First-principles data

Q: What does r²SCAN give for GeCu2O4 (C2/c)?
A: The net spin moment is 0.00 μB per atom.

Q: What does SevenNet-0 (machine-learned potential) give for Ti4NiZn(110) surface (P4/mmm) (8.4 Å thick film)?
A: The surface energy γ is 1.66 J m-2.

Q: What does r2SCAN+rVV10 with HSE06 band edges give for O on As's site in luzonite-type In3GaAs4 (P-43m) (in the growth that favours it most)?
A: The formation energy (charge +1, Fermi level at VBM) is 1.47 eV, the formation energy (charge 0, Fermi level at VBM) is 2.05 eV and the formation energy (charge -1, Fermi level at VBM) is 2.97 eV.

Task: estimate the r2SCAN+rVV10 result for Bi2O2Se(101) with a Bi(01-15) overlayer (remark: this method failed a lab check: work of separation).
Answer: separation work 0.333 J m-2

Task: estimate the r²SCAN result for SrThOs2Ir2Si4 (P-4m2).
Answer: density ρ 11.22 g/cm3, energy above the lowest-energy combination of other phases 16 meV atom⁻¹, cohesive energy 6.54 eV per atom and N(E_F) 0.42 per eV per atom

Task: estimate the vdW-DF2 result for MoCo (P4/mmm).
Answer: volume per atom 13.8 Å³ per atom

Q: What does PBEsol give for Hg substituting for In in HfIn2 (P4/mmm) (1 in 16)?
A: The density of states within about 0.4 eV of the Fermi energy is 0.688 states/eV per atom.

Task: estimate the r2SCAN+rVV10 result for amorphous Ge14Te34Se30S22 (remark: a learned potential made the glass).
Answer: density ρ 4.446 g/cm3, Young's modulus 17.495 GPa, mean coordination number 2.353, bond length (mean) 2.463 Å and formation energy relative to the pure elements -0.043 eV per atom

Q: What does TASK give for C5H7F2N5 (Pnma)?
A: The theoretical E_g (direct) is 4.141 eV.

Q: What does r2SCAN+rVV10 with HSE06 band edges give for CaI2 on MoTeSe (remark: this method failed a lab check: barrier for holes)?
A: The hole barrier from MoTeSe into CaI2 is 1.33 eV.

Task: estimate the r2SCAN+D3(BJ) result for ordered Zr1.5Ti0.5MoN3 (C2/m).
Answer: formation energy from the elements -1.25 eV per atom

Q: What does r2SCAN+rVV10 give for ordered GeSe0.5S0.5 (R3m)?
A: The energy separation between the two highest valence bands is 1.50 eV.

Q: What does PBEsol give for BaSrHf3Se8 (Cm)?
A: The theoretical E_g (direct) is 1.163 eV.

Q: What does HSE06 with spin–orbit coupling give for erniggliite (Tl2SnAs2S6)?
A: The undoped electrical conductivity over relaxation time at 900 K is 0.00039 ×10¹⁸ per Ω m s.

Q: What does HSE06 with spin–orbit coupling give for electron transport in vacancy-ordered double perovskite cesium hafnium iodide?
A: The maximum PF/τ at 300 K is 20 ×10¹⁰ W/(m K² s), the maximum PF/τ at 600 K is 27 ×10¹⁰ W/(m K² s) and the maximum PF/τ at 900 K is 28 ×10¹⁰ W/(m K² s).

Task: estimate the r²SCAN result for BaMoCoP2 (I-4m2).
Answer: largest local spin moment inside an integration sphere 1.21 Bohr magnetons

Task: estimate the r²SCAN result for EuCO2Cl (C2/m).
Answer: Eu local moment 6.66 Bohr magnetons and C local moment 0.03 Bohr magnetons

Task: estimate the r²SCAN result for Y2RuIn3 (P63/mmc).
Answer: volume per atom 22.5 Å³ per atom

Task: estimate the r²SCAN result for La2O2(SeO3) (Pc).
Answer: number of electrons in occupied 2p states per O atom 4.8 and normalized first moment of the occupied O 2p projected density of states about the VBM -2.18 eV

Q: What does r²SCAN give for KScCu2P2 (P-3m1)?
A: The volume per atom is 18.8 Å³ per atom.

Q: What does HSE06 with spin–orbit coupling give for holes in AsOF3 (P1)?
A: The maximum PF/τ at 300 K is 11 ×10¹⁰ W/(m K² s), the maximum PF/τ at 600 K is 17 ×10¹⁰ W/(m K² s) and the maximum PF/τ at 900 K is 18 ×10¹⁰ W/(m K² s).

Q: What does PBEsol give for orthorhombic indium monosulfide (Pnnm)?
A: The a is 4.370 Å, the unit-cell edge length b is 10.70 Å, the c-axis length is 3.949 Å, the density ρ is 5.285 g/cm3 and the ⟨d_NN⟩ is 2.517 Å.
Experiment gives it a = 4.443, b = 10.642, c = 3.94 Å (diffraction, on the paper's own axes) and a density of 5.18 g/cm³.

Q: What does HSE06 give for TiNbNi8Ga2 (P-1) (remark: doubtful: the average over energy may be far from the value at the Fermi level itself, and can even change the other way)?
A: The density of states within about 0.4 eV of the Fermi energy is 0.423 states/eV per atom.

Q: What does r2SCAN with HSE06 band edges give for Al on Zr's site in Sr4Zr3TiO12 (P-1) (site 1b at 0 0 0.5) (remark: further charges may be stable)?
A: The ZPL (e⁻ capture at q = 0) is 3.24 eV, the Franck–Condon shift for electron capture at charge 0 is 1.23 eV, the average phonon energy ⟨ħω⟩ for electron trapping at a defect of charge 0 is 55 meV, the Huang–Rhys factor (lower bound) for electron capture in the 0 charge state is 22.4, the classical nonradiative multiphonon (NMP) barrier for electron capture in charge state 0 is 0.82 eV and the PL peak position for radiative electron capture by the 0 charge state is 2.01 eV.